DFT results

According to r2SCAN, RuNi8S8 (Fm-3m) has a mean atoms-in-molecules (AIM) charge on Ni of 0.49 e, a mean atoms-in-molecules (AIM) charge on Ru of 0.72 e and a mean atoms-in-molecules (AIM) charge on S of -0.58 e.
According to r2SCAN+rVV10, ZnNaCsS2 (C2/c) (remark: elastically unstable) has an elastic tensor component C44 of 0.9 GPa, an elastic tensor component C55 of 11.0 GPa, an elastic tensor component C66 of 19.0 GPa, an elastic tensor component C15 of 4.3 GPa, an elastic tensor component C25 of -1.0 GPa and an elastic tensor component C35 of -1.6 GPa.
According to PBEsol, Ru3TaC (Pm-3m) has a mass per unit volume of 12.81 g/cm^3, an E_compound − E_competing phases of 181 meV/atom and a density of states at the Fermi level of 0.66 per eV per atom.
According to r2SCAN, Mg2Sr2As3 (C2/m) has a total magnetic moment per atom of 0.0 μB/atom.
According to r2SCAN+rVV10, TlPb8O4Br9 (P4/n) has an atomic volume of 28 Å³ per atom.
According to r2SCAN+D4, Ba6Se3TeS2 (C2/m) ((001) biaxial strain, ε = -3%) has an atomic volume of 35 Å³ per atom.
At the PBEsol level, IrV4Nb (F-43m) shows a lowest zone-center optical phonon frequency (negative if imaginary) of 92.89 cm-1.
According to r2SCAN, a Ca2NI(0001) slab (P6_3/mmc) (terminated by half a plane of I, with Ca beneath) has a theoretical surface band gap of 2.27 eV.
According to r2SCANh+SOC, CaSe3 (Pc) has a theoretical Eg of 1.2 eV.
According to PBEsol, epsilon-titanium monoxide has a lowest zone-center optical phonon frequency (negative if imaginary) of 253.5 cm-1.
At the r2SCAN+rVV10 level, Mo12NiSi3 (Pmmm) shows a ΔHf of -0.3 eV atom⁻¹.
At the r2SCAN+U level, Eu2MnSi2O7 (P-421m) shows a bulk-to-shear modulus ratio of 2.50, a longitudinal wave speed cL of 5.21 km s⁻¹, a speed of sound (transverse waves) of 2.66 km s⁻¹, an average sound speed v_avg of 2.98 km s⁻¹, a T_Debye of 367 K and a glass limit of κ_lat of 1.0 W/(m·K).
According to optB86b-vdW, Ta incorporated on the Nb sublattice in NbHf2S3Te3 (P3m1) (substituted fraction x = 1/4) (remark: doubtful: it includes the strain energy of another functional's geometry) has a substitutional energy of 0.1 eV.
At the r2SCAN level, CuRbFr2F6 (Fm-3m) shows an energy above the convex hull of 0.0 meV/atom, a mass per unit volume of 6.03 g/cm^3 and a ΔHf (incl. SOC) of -2.547 eV atom⁻¹.
At the r2SCAN level, a PbTe2(1 0 0) slab (I4/mcm) (d_slab = 3.4 Å) shows a near-Fermi-level density of states (DOS, window half-width ≈ 0.2 eV) of 0.771 states/eV per atom.
At the r2SCAN level, ReMgN3 (C2/c) shows a shear modulus G of 15 GPa and a Young modulus of 38 GPa.
At the r2SCAN shifted to the HSE06 gap level, NpYLi2F8 (I-4) shows a n(0) of 1.52, an ion-clamped dielectric constant of 2.30, a n(589 nm) of 1.53, a zero-frequency electronic birefringence Δn(0) of 0.022, a birefringence at 589 nm of 0.024 and an Abbe number of 74.
At the r2SCAN+rVV10 level, the (001) surface of IrNb3S8 (C2/c) (ending in S over 2 S) shows a workfunction of 5.4 eV.
According to r2SCAN+U, Co2BiAgF8 (Cmmm) has a m*h,a of 1.9 mₑ and a mh* (∥ b) of 15 mₑ.
At the r2SCAN level, Pd4LaTe2 (P4_2/mnm) shows a real permittivity ε′ at 633 nm of 1.8 and an ε2 at 633 nm of 17.
At the PBEsol level, TiScNa2O4 (P2/m) (cell parameters taken from Na2ScCrO4) shows a total magnetic moment per atom of 0.1 μB/atom.
According to HSE06, karelianite (vanadium sesquioxide) ((10-10) biaxial strain, ε = -2%) (remark: doubtful) has a theoretical Eg of 1.1 eV. Experimentally, unstrained V2O3 (C2/c) has a band gap of 0.6 eV (at an unstated temperature).
According to r2SCAN shifted to the HSE06 gap, V2Li5N5 (C2/m) has a n(0) of 2.62, an ion-clamped dielectric constant of 6.86, a n(589 nm) of 2.89, a zero-frequency electronic birefringence Δn(0) of 0.385, a birefringence at 589 nm of 0.517 and a photon energy hν at the 1 per micron onset of direct absorption of 2.73 eV.
According to r2SCAN, Zn4La3Ca (P4/mmm) has an ε2^inter(3 eV) of 6.0 and an ε2^inter(5 eV) of 4.8.